Simulation summary

AlMo3Nb2 (#166) was studied in vdW-DF3-opt2, where its atomic volume equals 16.5 Å^3/atom. Within SevenNet-0 (machine-learned potential), GaCu6Sb (#25) is found to have an atomic volume of 13.7 Å^3/atom. TlCuF3 (Pm-3m) was studied in MACE-MPA-0 (machine-learned potential), where its atomic volume equals 14.4 Å^3/atom. Measurements on C20H8Cl4N2 (P21/c) at ambient pressure find a volume of 11.88 Å³/atom (150 K, diffraction). C20H8Cl4N2 (#14) (at 4 GPa) was studied in r2SCAN+D3(BJ), where its atomic volume equals 9.8 Å^3/atom. Al4Cu3Pt (#123) was studied in DFT (r2SCAN), where its atomic volume equals 13.4 Å^3/atom. Experiment gives TaLiO3 (R3c) a volume of 10.56 Å³/atom (diffraction). TaLiO3 (#167) was studied in PET-OMAD-S (machine-learned potential), where its atomic volume equals 10.6 Å^3/atom. InNb2Hf (#44) was studied in DFT (r2SCAN), where its atomic volume equals 19.7 Å^3/atom. UMgRbBr6 (#163) was studied in r2SCAN+U, where its atomic volume equals 38.4 Å^3/atom.